Computed values

Task: estimate the r2SCAN meta-GGA result for Al$_{3}$Mn$_{2}$La (P6/mmm).
Answer: magnetisation 0.73 T and spin polarisation at Fermi level -18 %

Task: estimate the HSE06 + spin-orbit coupling result for the Al$_{0.6875}$Ga$_{0.3125}$P/AlP heterojunction, (001) orientation, at the in-plane lattice constant of GaP.
Answer: electron barrier from the first layer into the second -0.183 eV, hole barrier from the first layer into the second 0.184 eV, calculated first layer's gap 2.203 eV and calculated second layer's gap 2.204 eV

Q: What does HSE06 hybrid DFT give for neutral interstitial O (O$_{\mathrm{i}}$) in Pd$_{2}$PtTe$_{6}$ (P$\bar{3}$m1) (supercell of 36 atoms)?
A: The density of states within about 0.4 eV of the Fermi level is 0.352 states/eV per atom.

Experiment gives unstrained AlFe (Pm-3m) an ordered moment of 0 μB (for Fe).
Task: estimate the DFT-LDA result for AlFe (Pm$\bar{3}$m) (under +4.5% shear between [001] and [110]).
Answer: density of states within about 0.2 eV of the Fermi level 1.137 states/eV per atom, mean Fermi velocity 3.183 10⁵ m/s, spin polarisation near the Fermi level -55.46 %, largest spin moment on one atom 0.607 μB, energy relative to the unstrained cell 11.25 meV/atom and shear stress 7.197 GPa

Q: What does r2SCAN+U give for bonshtedtite (Na$_{3}$FeCO$_{7}$P)?
A: The gap slope with pressure is 27.4 meV/GPa, the calculated gap slope with log volume is -1.92 eV, the calculated least direct gap slope with log volume is -1.92 eV, the log moment slope with log volume is 0.01 and the hydrostatic bulk modulus is 69.9 GPa.

Task: estimate the r2SCAN+rVV10 result for FeCoS$_{2}$ (Aem2) (at a temperature of 600 K).
Answer: median speed (heat carriers along the worst direction) 1.3 km/s and median lifetime (heat carriers along the worst direction) 19 ps

Q: What does MS-PBEl give for ZnPd$_{14}$Sc (P4/mmm)?
A: The density of states within about 0.4 eV of the Fermi level is 1.100 states/eV per atom.

Q: What does r2SCAN meta-GGA give for Pt/InGaP$_{2}$(110)?
A: The interface energy is -1.47 J/m².

Q: What does r2SCAN+U give for Mg2MnWO6 (R3, #146) (for T = 300 K)?
A: The frequency below which heat is carried in 100 nm grains (50%) is 79 cm-1 and the frequency below which heat is carried in 100 nm grains (90%) is 181 cm-1.

Q: What does r2SCAN meta-GGA give for VMo3Ga2C2 (P3m1)?
A: The reflectance (450 nm) is 46 %, the reflectance (550 nm) is 46 %, the reflectance (633 nm) is 46 % and the reflectance (650 nm) is 48 %.

Task: estimate the r2SCAN meta-GGA result for Ta4SnC2As (P-6m2).
Answer: absorption of a small sphere in water (400 to 700 nm) 15 μm²/μm³ and absorption of a small sphere in water (700 to 1350 nm) 5.0 μm²/μm³

Q: What does HSE12s give for Nb$_{2}$AsP (R3m) (at the lattice parameters of Hf$_{2}$AsP)?
A: The calculated band gap is 0.0 eV.

Task: estimate the r2SCAN meta-GGA result for Ac (Fm$\bar{3}$m).
Answer: states at the Fermi level 1.91 per eV per atom

Task: estimate the r2SCAN+rVV10 result for C6H5ClIN (P212121).
Answer: electron density of states mass 6.9 m_e, effective density of conduction states at 300 K 4.6e+20 per cm³, distance to the next conduction band 0.00 eV, hole mass 5.6 m_e, hole density of states mass 7.8 m_e and effective density of valence states at 300 K 5.4e+20 per cm³

Q: What does r2SCAN+rVV10 give for Sc$_{2}$Se$_{3}$ (R$\bar{3}$m) (at a temperature of 300 K)?
A: The median speed (heat carriers along the worst direction) is 1.6 km/s and the median lifetime (heat carriers along the worst direction) is 58 ps.

Task: estimate the r2SCAN+rVV10 result for C$_{14}$H$_{14}$BrN (P$\bar{1}$).
Answer: distance to the next valence band 0.24 eV

Q: What does r2SCAN meta-GGA give for TaSi (Immm)?
A: The resistivity times mean free path along worst axis is 59.3 ×10⁻¹⁶ Ω m².

Task: estimate the r2SCAN+rVV10 result for C$_{10}$H$_{10}$O$_{7}$ (P$\bar{1}$).
Answer: distance to the next valence band 0.00 eV

Experimentally, BaSO4 (barite) has a bulk modulus of 55 GPa (298 K, adiabatic, isotropic average). Experimentally, BaSO4 (barite, Pnma) has a shear modulus of 23.2 GPa (single crystal, 298 K, isotropic aggregate value), a Young's modulus of 57.8 GPa (polycrystal, natural massive barite), a Poisson's ratio of 0.32 (isotropic polycrystalline average) and a density of 4.5 g/cm³ (pure).
Task: estimate the r2SCAN meta-GGA result for BaSO$_{4}$ (P2$_{1}$/c).
Answer: shear modulus 25.0 GPa, Young's modulus 65.5 GPa, Poisson ratio 0.31, density 4.23 g/cm³, hydrostatic bulk modulus 56.9 GPa and universal anisotropy index 0.87

Task: estimate the DFT (PBEsol) result for Zn$_{3}$BeTe$_{2}$S$_{2}$ (Cmm2).
Answer: shear modulus (Hill average) 31.96 GPa, Young's modulus (Hill average) 82.30 GPa, highest zone-centre vibration of the computed cell 471.1 cm⁻¹, energy of mixing from BeZn3Te4 and BeZn3S4 in the P-43m structure 69.50 meV/atom, Poisson's ratio (Hill average) 0.287 and longitudinal speed of sound in a polycrystal 4.646 km/s

Q: What does r2SCAN meta-GGA give for ScCrPt4Ga2 (P4/mmm)?
A: The bulk modulus is 186 GPa.

Q: What does r2SCAN+rVV10 give for In$_{4}$ScCl$_{7}$ (C2/m)?
A: The electron mass (along b) is 1.1 m_e and the electron mass (along c) is 14 m_e.

Task: estimate the r2SCAN meta-GGA result for Ca2Pt4Sn3Bi (P-4m2).
Answer: states at the Fermi level 0.43 per eV per atom

Task: estimate the HSE06 hybrid DFT result for the complex formed by a substitutional Al impurity at the Si site and interstitial O (Al$_{\mathrm{Si}}$–O$_{\mathrm{i}}$) in 4H-SiC (P6$_{3}$mc).
Answer: transition level above valence band (+1/0) 0.32 eV, transition level below conduction band (+1/0) 2.82 eV, transition level above valence band (0/-1) 1.43 eV, transition level below conduction band (0/-1) 1.71 eV, transition level above valence band (-1/-3) 2.93 eV and transition level below conduction band (-1/-3) 0.21 eV